Computed values

| Crystal | Space group | Functional | Heat of formation [eV atom⁻¹] | lab value |
|---|---|---|---|---|
| FePt$_{3}$ | P4/mmm | r²SCAN | -0.30 | FePt3 (Pm-3m): formation enthalpy -82.6 kJ/mol |